1. LaMnCrO6 (P-31c): r²SCAN+U and HSE06 optical dielectric constant 6.09, lattice contribution to the static dielectric constant 22.8, index of refraction (n) 2.47, Δn 0.437, optical reflectivity at photon energies below Eg 0.179, electronic dipole polarizability 16.5 Å³ per formula unit
2. Tl5Nb2S4Cl9 (#71): HSE06 optical dielectric constant 4.59, index of refraction (n) 2.14, Δn 0.117, optical reflectivity at photon energies below Eg 0.132, electronic dipole polarizability 66.6 Å³ per formula unit
3. Ca5Nb4O15 (#164): HSE06 optical dielectric constant 4.33, index of refraction (n) 2.08, Δn 0.102, optical reflectivity at photon energies below Eg 0.123, electronic dipole polarizability 38.2 Å³ per formula unit
4. K3Cu3As2 (R-3m): HSE06 optical dielectric constant 6.21, index of refraction (n) 2.49, Δn 0.258, optical reflectivity at photon energies below Eg 0.183, electronic dipole polarizability 29.6 Å³ per formula unit
5. V2SiO4 (#62): HSE06 optical dielectric constant 3.54, index of refraction (n) 1.88, Δn 0.045, optical reflectivity at photon energies below Eg 0.094, electronic dipole polarizability 8.48 Å³ per formula unit
6. Ca3NbO6 (#36): HSE06, on the structure from r²SCAN optical dielectric constant 5.73
7. AlPO4 (#4): r2SCAN optical dielectric constant 2.09, lattice contribution to the static dielectric constant 1.70, index of refraction (n) 1.45, Δn 0.003, optical reflectivity at photon energies below Eg 0.033, electronic dipole polarizability 5.88 Å³ per formula unit [measured: AlPO4 (P3221): electronic permittivity 2.32 (in the basal plane, optical value quoted from Weber's handbook); AlPO4 (berlinite): refractive index 1.529 (at 589 nm, single tabulated index)]
8. TiGeTe6 (#12): r²SCAN and r²SCAN+rVV10 optical dielectric constant 22.7, lattice contribution to the static dielectric constant 20.8, index of refraction (n) 4.77, Δn 2.522, optical reflectivity at photon energies below Eg 0.427, electronic dipole polarizability 50.0 Å³ per formula unit
9. BaSi(PO4)2 (#12): HSE06 optical dielectric constant 2.67, index of refraction (n) 1.63, Δn 0.026, optical reflectivity at photon energies below Eg 0.058, electronic dipole polarizability 12.8 Å³ per formula unit
10. Sr2Zr7O16 (#148): r2SCAN optical dielectric constant 4.48, lattice contribution to the static dielectric constant 15.9, index of refraction (n) 2.12, Δn 0.038, optical reflectivity at photon energies below Eg 0.128, electronic dipole polarizability 40.9 Å³ per formula unit
11. MnSb4S7 (#12): HSE06 optical dielectric constant 12.1, index of refraction (n) 3.48, Δn 1.074, optical reflectivity at photon energies below Eg 0.307, electronic dipole polarizability 53.3 Å³ per formula unit
12. NaOH (P21/m): HSE06 optical dielectric constant 2.22, index of refraction (n) 1.49, Δn 0.042, optical reflectivity at photon energies below Eg 0.039, electronic dipole polarizability 2.01 Å³ per formula unit [measured: NaOH (orthorhombic, Cmcm): refractive index 1.47 (at 589 nm, middle principal value)]
13. Ca2AlTaO6 (#87): r2SCAN (remark: has imaginary modes) optical dielectric constant 4.01, index of refraction (n) 2.00, Δn 0.029, optical reflectivity at photon energies below Eg 0.111, electronic dipole polarizability 13.3 Å³ per formula unit, highest longitudinal-optic (LO) polar mode frequency 827 cm⁻¹
14. Cu2InBSe4 (#82): HSE06 optical dielectric constant 7.89, index of refraction (n) 2.81, Δn 0.019, optical reflectivity at photon energies below Eg 0.226, electronic dipole polarizability 27.4 Å³ per formula unit
15. AlWO4 (#65): PBEsol+U optical dielectric constant 4.76, lattice contribution to the static dielectric constant 17.3, index of refraction (n) 2.18, Δn 0.300, optical reflectivity at photon energies below Eg 0.138, electronic dipole polarizability 8.07 Å³ per formula unit
16. C5H8LiNO4 (#1): r²SCAN and r²SCAN+rVV10 optical dielectric constant 2.54, lattice contribution to the static dielectric constant 1.83, index of refraction (n) 1.59, Δn 0.094, optical reflectivity at photon energies below Eg 0.052, electronic dipole polarizability 12.4 Å³ per formula unit